Computed values

compound	symmetry	case	method	remark	atomic volume [Å³/atom]	experiment
rhombohedral NaN3	-	-	PET-OMAD-S (machine-learned potential)	-	14.7	-
ScAuGe	P6_3mc	-	AM05	-	18.2	volume 18.34 Å³/atom (diffraction)
KBa2CrTe5	P2_1/m	-	r2SCAN+rVV10	-	33.6	-
alpha-Ti	-	at 1.5 GPa	CHGNet 0.3.0 (machine-learned potential)	-	17.1	Ti (P63/mmc) at ambient pressure: volume 17.66 Å³/atom (diffraction)
CaTiN2	P-6m2	-	PBE	-	13.9	CaTiN2 (Pmmn): volume 13.41 Å³/atom (293 K, diffraction)
HfZr2CN2	P3m1	-	PBE	-	12.3	-
HgIBr	Pna21	-	r2SCAN+rVV10	-	36.7	-
SnS	P6_3mc	-	r2SCAN+rVV10	-	26.2	SnS (Pnma): volume 24.31 Å³/atom (diffraction)
cubic antiperovskite Ca3NSb	-	-	PBEsol	-	22.1	volume 22.87 Å³/atom (diffraction)
Tl3V5O14	P31m	-	r²SCAN	-	15.4	volume 15.29 Å³/atom (296 K, diffraction)
CuSe	P4/nmm	-	PBEsol	-	18.2	CuSe (P63/mmc): volume 19.31 Å³/atom (diffraction)
InTiTaO6	P4_2nm	-	HSE06	-	11.6	-
cubic BaTiO3	-	-	PBEsol	-	12.6	volume 12.86 Å³/atom (diffraction)
BiAsO3	P4_1	-	r²SCAN	-	14.7	-
K2Sn3S6	C2/m	-	r2SCAN+rVV10	-	26.3	-
Hf2Si	I4/mcm	-	r²SCAN	-	18.5	-
NbSe2Cl2	P-1	-	vdW-DF-cx	-	23.4	volume 23.68 Å³/atom (diffraction)
Ba2FeSnO6	I4mm	-	r²SCAN	-	13.4	-
cubic perovskite CsCaF3	-	at 6 GPa	WC	-	16.6	-
Mg2ZnP2	P2_1/c	-	HSEsol	-	18.0	-
L12 ScAl3	-	-	LDA	-	16.5	-
B2 ScCu	Pm-3m	-	LDA	-	15.9	volume 17.26 Å³/atom (diffraction)
ZrPt5Al2	P4/mmm	-	r²SCAN	-	15.3	-
ordered Ba0.5Ca0.5Si2	C222_1	-	PET-MAD-S 1.6 (machine-learned potential)	-	23.3	-
Sc2Rh4IrP2	P4/mmm	-	PBEsol	-	14.6	-
ZnO	-	-	LDA	-	11.5	volume 11.90 Å³/atom (293 K, diffraction)
α-NiS	-	at 10 GPa	SevenNet-0 (machine-learned potential)	doubtful: it relaxed to a cell whose proportions differ from the given one's by over 8%	12.1	NiS (P63/mmc) at ambient pressure: volume 13.60 Å³/atom (diffraction)
2H-SiC	P63mc	-	PBEsol+D3(BJ)	-	10.3	volume 10.34 Å³/atom (diffraction)
A15 V3Pt	-	-	PBEsol	-	13.4	volume 13.89 Å³/atom (diffraction)
ZnTe	F-43m	at 3 GPa	PBEsol	-	26.5	ZnTe (F-43m) at ambient pressure: volume 28.22 Å³/atom (diffraction)
double perovskite Ba2MgWO6	Fm-3m	-	r²SCAN	-	13.4	volume 13.32 Å³/atom (diffraction)
Co2V2O7	C2/c	-	r2SCAN+U	-	13.4	Co2V2O7 (P21/c): volume 11.71 Å³/atom (diffraction)